Computed values

## orthorhombic lanthanum tritelluride [Cmcm]
rev-vdW-DF2 results
calculated density: 6.75 g cm⁻³
energy relative to the most stable decomposition products: -7 meV/atom
total DOS at the Fermi energy: 0.25 per eV per atom
experiment: density = 6.88 g/cm³ (orthorhombic (pseudotetragonal))

## cubic Ag1 Al1 Co1 [F-43m]
EAM (force field) results
remark: not the ground state
lowest optical phonon frequency at Γ (imaginary shown as negative): 175.4 1/cm

## platinum, (001) biaxial strain, ε = -1.2%
r2SCAN results
electronic DOS in a window of about ±0.2 eV centered on the Fermi energy: 1.710 states/eV per atom
average v_F: 4.401 10⁵ m/s
isotropically averaged Drude plasma energy: 8.995 eV
ω_p (basal plane): 9.014 eV
bare c-axis plasma frequency ω_p,c: 8.957 eV
direction-averaged resistivity scaling figure of merit (ρ_0λ): 3.601 10⁻¹⁶ Ω m²
experiment: unstrained Pt (Fm-3m): plasma energy = 5.15 eV (Drude fit by eye to infrared optical constants), plasma energy = 5.1 eV; unstrained Pt (fcc, Fm-3m): plasma energy = 5.15 eV (optical)

## tetragonal Al2 Rh1 Ti1 [P4/mmm]
PBEsol results
unit-cell parameter a: 3.878 Å
lattice parameter c: 3.870 Å
calculated density: 5.842 g cm⁻³
nearest-neighbor distance averaged over all atoms: 2.739 Å

## rock-salt copper(I) chloride
r2SCAN+rVV10 results
total magnetic moment per atom: 0.0 μB/atom

## MoPd3 [I4/mmm]
r2SCAN results
mean atomic volume: 15 A^3/atom

## orthorhombic lithium metagermanate [Cmc2_1], temperature: 300
Boltzmann equation in PET-MAD, on a structure that the potential relaxed and DFT didn't results
average phonon thermal conductivity at 300 K from Boltzmann transport with an ML potential: 13.15 W m-1 K-1
largest eigenvalue of the κ_l tensor at 300 K (MLIP + BTE): 17.11 W m-1 K-1
Boltzmann-transport lattice thermal conductivity κ_l along the poorest-conducting direction at 300 K from a machine-learned force field: 9.68 W m-1 K-1
ratio of maximum to minimum directional lattice thermal conductivity at 300 K from the Boltzmann transport equation with a machine learning interatomic potential: 1.77
isotropic average of κ_l at 300 K in the absence of isotopic disorder (MLFF-based Boltzmann transport calculation): 13.55 W m-1 K-1
mean relative phonon linewidth at 300 K (BTE, machine-learning potential): 1.4 %

## monoclinic Al1 K1 Te2 [P2_1/c]
r2SCAN+rVV10 results
calculated density: 3.98 g cm⁻³
atomization energy per atom: 3.35 eV per atom

## cubic In3 N4 Sc1 [Pm-3m]
PBEsol results
aggregate shear-wave velocity V_S: 3.798 km s⁻¹
θ_D from elastic constants: 544.5 K

## triclinic F3 Fe1 Ni1 O1 [P-1]
r2SCAN+rVV10 results
mean atomic volume: 11 A^3/atom

## half-Heusler NiMnSb(110) surface [F-43m], 4.1 Å slab
LDA results
E_vac − E_F: 4.4 eV

## cubic Cu7 Ir1 [Fm-3m]
r2SCAN results
calculated density: 11.11 g cm⁻³
atomization energy per atom: 4.27 eV per atom
total DOS at the Fermi energy: 0.432 per eV per atom

## BaCoF5 [C2/m]
r2SCAN+U results
calculated density: 5.03 g cm⁻³

## orthorhombic Ba1 C2 O6 Pb1 [Pmn2_1]
r2SCAN results
calculated density: 5.37 g cm⁻³
energy relative to the most stable decomposition products: 3 meV/atom
atomization energy per atom: 5.68 eV per atom

## monoclinic Pt1 Se2 Te2 Ti1 [Cm], 2D sheet, 2 monolayers
LDA results
energy of cleavage: 0.4 J/m²

## rhombohedral Mg2 P2 Sr2 Te1 [R-3m]
r2SCAN+rVV10 results
formation energy per atom: -1.4 eV per atom

## tetragonal Ge1 Hf3 O8 [I-42m]
r2SCAN results
remark: without LO-TO splitting
highest-frequency Γ mode without LO–TO splitting: 771 1/cm

## cubic B1 Mg1 Ru6 Zr1 [F-43m]
r2SCAN results
mean atomic volume: 14 A^3/atom

## rhombohedral Ba2 O1 S1 [R-3m]
r2SCAN+rVV10 results
mean atomic volume: 26 A^3/atom

## trigonal K3 Li1 O8 S2 [P-3m1]
r2SCAN results
mean atomic volume: 14 A^3/atom

## trigonal Cr1 Se6 Sn2 Tl1 [P-31m]
r2SCAN+rVV10 results
smallest principal value of the conduction-band effective mass tensor: 0.54 m_e
heaviest principal electron mass: 1.74 m_e
conduction-band density of states effective mass: 1.30 m_e
energy separation to the next conduction band at the CBM: 0.33 eV
smallest splitting between the lowest and next conduction bands near the conduction band minimum: 0.24 eV
minimum eigenvalue of the hole effective-mass tensor: 0.35 m_e

## rhombohedral Ca2 Cr1 O6 Sb1 [R3], double counting: following, kelvin: 600
PBEsol+DMFT at 600 K, paramagnetic results
computed energy gap of the paramagnetic state from dynamical mean-field theory: 2.9 eV
largest screened local moment along one axis from paramagnetic DMFT: 2.9 Bohr magnetons
maximum DMFT instantaneous local moment √⟨m_z²⟩: 3.07 Bohr magnetons

## orthorhombic Ca1 Fe2 O6 Sr1 [Pmn2_1]
r2SCAN results
mean atomic volume: 11 A^3/atom

## monoclinic germanium dichloride [C2/c]
rev-vdW-DF2 results
mean atomic volume: 28 A^3/atom

## CsCl-type ruthenium aluminide
PBEsol results
unit-cell parameter a: 2.976 Å
calculated density: 8.068 g cm⁻³
nearest-neighbor distance averaged over all atoms: 2.577 Å
avg. distance from Al to its 8 NNs: 2.577 Å
experiment: a = 2.992 Å (diffraction), density = 7.87 g/cm³ (CsCl type (B2), theoretical density)

## antifluorite lithium sulfide [Fm-3m], sheared by +1.5% between the [110] and [001] axes
PBE results
lowest optical phonon frequency at Γ (imaginary shown as negative): 312.8 1/cm

## orthorhombic C1 Ir1 Y1 [Pmmm]
r2SCAN+rVV10 results
largest principal plasma frequency: 6.33 eV
plasma frequency anisotropy (ω_p,max − ω_p,min): 4.06 eV

## monoclinic O4 Pb2 Te1 [C2/m]
r2SCAN results
calculated density: 7.21 g cm⁻³
energy relative to the most stable decomposition products: 47 meV/atom
atomization energy per atom: 3.94 eV per atom

## monoclinic Cd2 O3 Rb2 [P2_1/c]
HSE06 results
computed band gap: 2.0 eV

## orthorhombic B4 Mn3 Ni1 Zn1 [Imm2]
r2SCAN results
formation energy per atom: -0.3 eV per atom

## orthorhombic sodium disulfide [Pmmn], temperature: 300
Boltzmann equation in PET-MAD (on a structure that the potential relaxed and DFT didn't) results
cutoff MFP giving half of the total lattice thermal conductivity at 300 K by the BTE with a machine-learned force field: 8.6 nm

## β-SnF2 [P212121]
rev-vdW-DF2 results
formation energy per atom: -2.4 eV per atom
experiment: SnF2 (C2/c): formation enthalpy = -648.5 kJ/mol (298.15 K)